Simulation summary

Formula  Symmetry  Theory  Mean linear thermal expansion coefficient at 300 K [10⁻⁶/K]  Mean Grüneisen parameter at 300 K  Heat capacity at constant pressure at 300 K [J/(mol K)]  Entropy at 298.15 K [J/(mol K)]  observed
CuO (cupric oxide)  P4_2/mmc  r²SCAN  3.714  0.538  41.36  44.80  CuO (C2/c): linear thermal expansion coefficient 9.3 10⁻⁶/K (293 to 873 K), heat capacity 42.3 J/(mol K) (298.15 K, evaluated compilation); CuO (monoclinic, C2/c): standard entropy 43.5 J/(mol K) (298 K)